Simulation summary

According to HLE17, InAl₂B₂As₅ [R3m] has a computed Eg of 0.0 eV.

According to HSE06, KAm(NH₂)₄ [C2/c] has a computed Eg of 2.7 eV.

Experimentally, CuNbO3 (C2/m) has a band gap of 1.89 eV (powder, diffuse reflectance). At the HSE06 level, CuNbO₃ [C2/m] shows a computed Eg of 2.2 eV.

At the r2SCAN level, CsSrRu₄As₄ [P4/nmm] shows a computed Eg of 0.0 eV.

At the HSE06 level, NaSmP₂S₆ [P2₁/c] (remark: 4f levels left out) shows a computed Eg of 3.8 eV.

According to HSE06, Li₄CuAsBrCl [Imm2] has a computed Eg of 1.9 eV.

In experiments on unstrained SnTiO3 (R-3), the band gap is 1.82 eV (powder, diffuse reflectance). According to HSEsol, SnTiO₃ [I4/m] (on the lattice of PbTiO3) has a computed Eg of 2.3 eV.

According to HSEsol, Cs2KCrF6 [Fm-3m] has a computed Eg of 5.9 eV.

According to HSE12, TiPt3Se6Te2 [P3m1] has a computed Eg of 0.0 eV.

At the r2SCAN level, La₆FeGe₂ [P6̄2m] shows a computed Eg of 0.0 eV.

At the r2SCAN level, La2AsN [P4/nmm] shows a computed Eg of 0.0 eV.

At the HSE06 level, Ca₂MnTaO₆ [P1̄] shows a computed Eg of 3.1 eV.

According to r2SCAN+rVV10, Mg₂CrBi [Cmcm] has a computed Eg of 0.0 eV.

At the GW (G0W0@HSE06) level, CoPdF₆ [R3̄] shows a computed Eg of 2.7 eV.

According to HSE06, RbInS2 [C2/c] (on the r2SCAN+rVV10 structure) has a computed Eg of 3.3 eV.

In experiments on TeO2 (P41212), the optical gap is 3.69 eV (from a Tauc plot for an indirect gap, at room temperature, by diffuse reflectance, on a powder). At the HSE06 level, gamma-TeO₂ [P2₁2₁2₁] (+2% uniaxial strain along [001]) shows a computed Eg of 4.3 eV.

At the HSE06 level, (NH₄)₂Mn(SO₄)F₃ [P2₁/c] shows a computed Eg of 3.9 eV.

According to HSE06, Mg₂V₃S₅ [P6̄m2] has a computed Eg of 2.7 eV.

At the HSE06 level, the (100) surface of ZrTi2In5 [I4/mmm] (4.3 Å film) shows a computed Eg of 0.0 eV.

At the HSE06 level, RbCaNbS₄ [P2₁/m] shows a computed Eg of 3.0 eV.

At the HSE06 level, CsMn₄AsTe₃ [Amm2] shows a computed Eg of 2.1 eV.

Experiment gives Si (P63/mmc) a band gap of 1.2 eV (4-layer polytype, optical transmission). At the SCAN level, hexagonal diamond Si [P6₃/mmc] shows a computed Eg of 0.7 eV.

At the HSE06 level, ordered HfZr₀.₅Ti₀.₅N [P2/m] (2 + 2 superlattice) shows a computed Eg of 0.0 eV.

At the r2SCAN level, ZrWCr [Imma] shows a computed Eg of 0.0 eV.